Calculated properties

According to r²SCAN, Mg(IO3)2 (P21) has a volume of 15 Å³/atom. At the CHGNet 0.3.0 (machine-learned potential) level, rock-salt zirconium nitride (Fm-3m) shows a volume of 12 Å³/atom. Experimentally, it has a volume of 11.99 Å³/atom (diffraction). According to GGA-PBE, tetragonal TiSiC2 (P-4m2) (-3% biaxial strain in the (110) plane) has a volume of 11 Å³/atom. According to GGA-PBE, tetragonal ordered Sn0.5Ge0.5O2 (I41md) has a volume of 11 Å³/atom. At the r²SCAN level, trigonal Zn2BaKGe2 (P-3m1) shows a volume of 28 Å³/atom. At the r²SCAN level, orthorhombic Mn2GdPN (Cmcm) shows a volume of 14 Å³/atom. At the SevenNet-l3i5 (machine-learned potential) level, TaWC2 (P-6m2) shows a volume of 11 Å³/atom. At the MACE-MPA-0 (machine-learned potential) level, FeSi-type osmium monosilicide shows a volume of 13 Å³/atom. In experiments on it, the volume is 13.22 Å³/atom (diffraction). At the SevenNet-0 (machine-learned potential) level, α-quartz BeF2 (P3121) shows a volume of 12 Å³/atom. Experimentally, it has a volume of 11.21 Å³/atom (100 K, diffraction). At the r²SCAN level, AgPdO3 (Im-3) shows a volume of 11 Å³/atom. According to GGA-PBE, pyrite copper disulfide has a volume of 16 Å³/atom. Experimentally, it has a volume of 16.17 Å³/atom (diffraction). According to GGA-PBEsol, In (I4/mmm) (+2.4% uniaxial strain along [100]) has a volume of 26 Å³/atom. Experiment gives unstrained In (I4/mmm) a volume of 25.49 Å³/atom (diffraction).